Simulation summary

## Ca-Lu-Pd compound CaLu3Pd4 (Im-3m)
DFT-PBEsol results
volume per atom: 20 Å3/atom

## Ra2Fe2OS2F2 (I4/mmm)
DFT-r2SCAN results
volume per atom: 19 Å3/atom

## lead tungsten oxide Pb2WO5 (P4mm)
r2SCAN+rVV10 results
volume per atom: 17 Å3/atom

## BaSbS2F (Pc)
r2SCAN+rVV10 results
volume per atom: 26 Å3/atom

## Pt-Al compound Pt2Al3 (P-3m1), at a pressure of 5 GPa
MACE-MPA-0 (machine-learned potential) results
volume per atom: 16 Å3/atom

## NO2Cl (Pmmn)
optB86b-vdW results
volume per atom: 19 Å3/atom

## SrPtGe (Pnma)
DFT-r2SCAN results
volume per atom: 22 Å3/atom

## Li3Mn2BeP3 (Cm)
DFT-r2SCAN results
volume per atom: 16 Å3/atom

## NiAs-type scandium monotelluride (P63/mmc)
DFT-r2SCAN results
volume per atom: 26 Å3/atom

## calcium gadolinium iridium hydride CaGdIr2H4 (Amm2)
DFT-r2SCAN results
volume per atom: 13 Å3/atom

## CsCl-type cesium iodide (Pm-3m)
DFT (LDA) results
volume per atom: 43 Å3/atom
experiment: volume = 47.62 Å³/atom (diffraction)

## nickel niobium sulfide NiNb2S5 (Cmcm)
r2SCAN+rVV10 results
volume per atom: 20 Å3/atom